First-principles data

r²SCAN run on MgRh₂PdC [P4/mmm, tetragonal] finished: L* value = 80, a* (CIELAB colour) = 0.00, CIELAB b* = 9, CIELAB chroma = 9
HSE06 run on TmBi [Fm-3m], electrons finished: S (300 K, doping 1e+18 cm⁻³) = -5 μV/K, S (300 K, doping 1e+19 cm⁻³) = -6 μV/K, S (300 K, doping 1e+20 cm⁻³) = -6 μV/K, S (300 K, doping 1e+21 cm⁻³) = -9 μV/K
r²SCAN run on Cu2ZnSnS4 [I-4] finished: specific isochoric heat capacity cv at T = 298 K = 0.414 J/g·K
PBEsol run on Y2TeSe [P4mm], (110) surface, 8.7 Å film finished: mean NN distance = 2.840 Å, geometric slab thickness excluding atomic radii = 6.617 Å, min. internuclear distance = 2.664 Å
r²SCAN run on SrMg₃Cu₂ [P6/mmm, hexagonal] finished: volume-specific absorption cross-section σ_abs/V of a small sphere in H₂O (400–700 nm) = 27 μm²/μm³, volume-specific absorption cross-section σ_abs/V of a small sphere in H₂O (700–1350 nm) = 2.7 μm²/μm³
r²SCAN run on LaMnN3 [C2/m] finished: 5d orbital population per La atom (occupied states) = 1.5, barycentre of the filled part of the La 5d band referenced to the valence band edge Ev = -3.18 eV, 4f orbital population per La atom (occupied states) = 0.2, barycentre of the filled part of the La 4f band referenced to the valence band edge Ev = -1.91 eV, 3d orbital population per Mn atom (occupied states) = 5.4, barycentre of the filled part of the Mn 3d band referenced to the valence band edge Ev = -2.38 eV
r²SCAN run on Sr₄Mg₄SnSb₃ [Pm, monoclinic] finished: atomic volume = 29.9 A^3/atom
HSE06 run on LiTa₃O₈ [P2₁/c, monoclinic] finished: calculated bandgap energy = 5.19 eV
r²SCAN run on Ti₈C₂N₃ [C2/m, monoclinic] finished: interband imaginary permittivity ε″ at 0.5 eV = 53, interband imaginary permittivity ε″ at 0.75 eV = 39, interband imaginary permittivity ε″ at 1 eV = 32, interband imaginary permittivity ε″ at 1.25 eV = 27, interband imaginary permittivity ε″ at 1.5 eV = 23, interband imaginary permittivity ε″ at 2 eV = 21
HSE06 run on Ga₂Te₅ [C2/m, monoclinic] finished: calculated bandgap energy = 1.25 eV [experiment: Ga2Te5 (I4/m): smallest direct gap = 1.36 eV (film, optical absorption corrected for scattering)]
r²SCAN+rVV10 shifted to the HSE06 gap run on C14H8Cl2 [P-1] finished: calculated offset of the absorption onset above the band gap = 0.09 eV, lowest photon energy with direct absorption coefficient α_dir ≥ 10 μm⁻¹ = 2.49 eV, α at 589 nm (direct transitions only) = 0.00 per μm, ideal PCE at 0.5 μm absorber thickness (direct transitions only) = 13.3 %
r²SCAN+U run on CaNiGe₂O₆ [C2/c, monoclinic] finished: electron effective mass = 0.39 m_e
HSE06 run on RhPt₅ [Cmmm, orthorhombic], -3% isotropic strain within the (010) plane finished: lowest zone-centre optic mode frequency (negative when imaginary) = 88.82 cm-1
PET-OMat-S (machine-learned potential) run on ZrAgGa [F4̄3m, cubic] finished: incompressibility = 99 GPa
LDA run on Pb₂MgCrO₆ [I4/m, tetragonal] finished: density of states within about 0.2 eV of the Fermi energy = 0.109 states/eV per atom
DD-RSH-CAM with spin-orbit coupling run on Zn₅In₂S₈ [I4̄m2, tetragonal] finished: calculated minimum direct energy gap less the fundamental gap with the dielectric-dependent range-separated hybrid DD-RSH-CAM = 0.00 eV